- Sr8As5I (space group I-4): HSE06 calculated E_gap 2.13 eV
- PtCd3 (space group P4/mmm): PBEsol (remark: doubtful: two programs disagree under PBEsol) Grüneisen parameter at 300 K 2.485
- ordered Sr0.5Ca0.5Ga2O4 (space group Imm2): r²SCAN shifted to the HSE06 gap photon energy at which the direct absorption coefficient reaches 1 μm⁻¹ 4.82 eV, calculated optical absorption onset relative to E_g 0.07 eV, photon energy at which the direct absorption coefficient reaches 10 μm⁻¹ 5.39 eV, α at 589 nm (direct transitions only) 0.00 per μm, photovoltaic efficiency limit of a 0.5 μm film from direct optical transitions 0.0 %
- pilsenite (Bi4Te3) (space group R-3m): PBEsol V/N 33.5 Å^3/atom; vs observed: volume 34.22 Å³/atom (diffraction)
- C11H13N5O4 (space group P21): r²SCAN+rVV10 shifted to the HSE06 gap refractive index extrapolated to infinite wavelength 1.71, optical permittivity ε_opt 2.94, 589 nm refractive index 1.75, long-wavelength birefringence 0.192, birefringence Δn at 589 nm 0.222, ν_d 28
- BaMn2Te6 (space group I4/mmm): r²SCAN+rVV10 highest magnetic moment on any atom 4.23 μB, saturation magnetisation μ_0M_s 0.00 T, absolute DOS spin polarization at E_F 0.00 %, energetic preference for ferromagnetism over the lowest-lying alternative ordering -340 meV per magnetic atom
- η-Ti3N2: PBEsol+DMFT largest persistent d-electron local moment in the paramagnet 0.187 μB, largest instantaneous d-shell moment m_inst 1.567 μB, mass enhancement factor 1.244
- molybdenite (MoS2) (space group P63/mmc), vacancy–Ti complex (V_Mo–Ti_Mo): HSE06 binding energy E_b (energy released on pairing) for (Ti_Mo–V_Mo)^{0} formed from Ti_Mo^{0} + V_Mo^{0} 0.91 eV, binding energy E_b (energy released on pairing) for (Ti_Mo–V_Mo)^{1-} formed from Ti_Mo^{1-} + V_Mo^{0} 1.06 eV
- TaCo2B2 (space group P21/m): r²SCAN lightness in the CIE L*a*b* color space 79, a* 1, b* 4, chroma C* 4
- NbF4 (space group I4/mmm), +2% [100] uniaxial strain, lateral dimensions fixed: rVV10 lowest ω_opt(Γ) (< 0 if imaginary) 71.17 1/cm
- Pd13Ge2 (space group P-1): r²SCAN resistivity × MFP, worst axis 17.3 ×10⁻¹⁶ Ω m²
- Mn(N2H5)2(SO4)2 (space group P-1): r²SCAN+U+rVV10 first-order pressure coefficient of the electronic gap -15.1 meV/GPa, calculated slope of E_g versus the natural logarithm of volume 0.60 eV, calculated V(∂E_g^dir/∂V) 0.54 eV, relative change in magnetic moment per unit volumetric strain, (dM/M)/(dV/V) 0.01, hydrostatic bulk modulus 39.9 GPa
- Mn3O2F4 (space group P-1): r²SCAN+U shifted to the HSE06 gap calculated optical absorption onset relative to E_g 0.03 eV, photon energy at which the direct absorption coefficient reaches 10 μm⁻¹ 1.92 eV, photovoltaic efficiency limit of a 0.5 μm film from direct optical transitions 30.5 %
- Zr3NbAl2C2 (space group P3m1): PBEsol V/N 16.2 Å^3/atom
- Sr4Al6O12Te (space group I-43m): r²SCAN splitting of the top two valence bands 0.00 eV
- InGa2Sb3 (space group Cc), Sb-on-In antisite (Sb_In): r²SCAN+rVV10 with HSE06 band edges (remark: further charges may be stable) number of unpaired spins in charge state +2 0.00, number of unpaired spins in charge state +1 1
- MoNiRu (space group P21/m): r²SCAN unscreened free-electron (Drude) plasma energy 4.13 eV, lowest of the three principal unscreened plasma energies 3.67 eV, lowest plasmon excitation energy 11.94 eV, solar absorptance α_s (opaque) 33 %, visible light transmission (VLT) through a 10 nm film 10 %, width of the hyperbolic frequency range 0.00 eV
- TlGdS2 (space group R-3m): r²SCAN+rVV10 V_zz at the S nucleus 1.16 ×10²¹ V/m², quadrupole asymmetry parameter for sulfur 0.01, modulus of the sulfur nuclear quadrupole coupling e²Qq/h 1.94 MHz, frequency of the uppermost S NQR line 0.970 MHz
- InGaS3 (space group Cmc21), S on In's site: r²SCAN+rVV10 with HSE06 band edges zero-phonon line for electron capture in charge state 0 1.38 eV, Franck-Condon shift d_FC for capture of an electron by a center of charge 0 0.68 eV, average phonon energy for electron capture in charge state 0 25 meV, lower bound on the electron–phonon coupling strength (Huang–Rhys S) for electron capture at defect charge 0 27.8, configuration-coordinate crossing-point barrier for electron capture by the 0 charge state 0.18 eV, E_em (radiative e⁻ capture, initial charge 0) 0.70 eV
- Ba2GaSnP (space group P21/m), mobile electrons: r²SCAN with spin–orbit coupling (remark: The undoped crystal's own electrons and holes change the coefficient by 10 μV/K or more up to 10¹⁹ per cm³ at 300 K, up to 10²⁰ at 600 K and up to 10²⁰ at 900 K, and the second set's often at heavier doping and lower temperature too. Those values, of which some even have their sign reversed, hang on the gap, and on giving electrons and holes the same relaxation time. r2SCAN usually makes a gap too narrow. HSE06 gives these bands a gap of 0.25 eV) thermoelectric power at 600 K and a carrier density of 1e+18 cm⁻³ 33 μV K⁻¹, thermoelectric power at 600 K and a carrier density of 1e+19 cm⁻³ 12 μV K⁻¹, thermoelectric power at 600 K and a carrier density of 1e+20 cm⁻³ -133 μV K⁻¹, thermoelectric power at 600 K and a carrier density of 1e+21 cm⁻³ -68 μV K⁻¹
- NaBiHgF6 (space group P3): r²SCAN average volume of sodium atoms by Bader partitioning 8.5 Å^3, average volume of bismuth atoms by Bader partitioning 15.2 Å^3, average volume of mercury atoms by Bader partitioning 16.1 Å^3, average volume of fluorine atoms by Bader partitioning 12.9 Å^3
- Cs2Ti5O11 (space group C2/m): r²SCAN formation energy -3.13 eV atom⁻¹
- BiGeRuO7 (space group P1): r²SCAN+rVV10 (remark: the magnetic order is undecided) highest magnetic moment on any atom 1.51 μB, saturation magnetisation μ_0M_s 0.04 T, absolute DOS spin polarization at E_F 90 %, energetic preference for ferromagnetism over the lowest-lying alternative ordering -46 meV per magnetic atom
- Na4CuAgP2 (space group C2/m): r²SCAN energy above the convex hull 0.0 meV per atom, energy of cohesion 2.68 eV atom⁻¹, crystallographic density D_x 3.31 g/cm³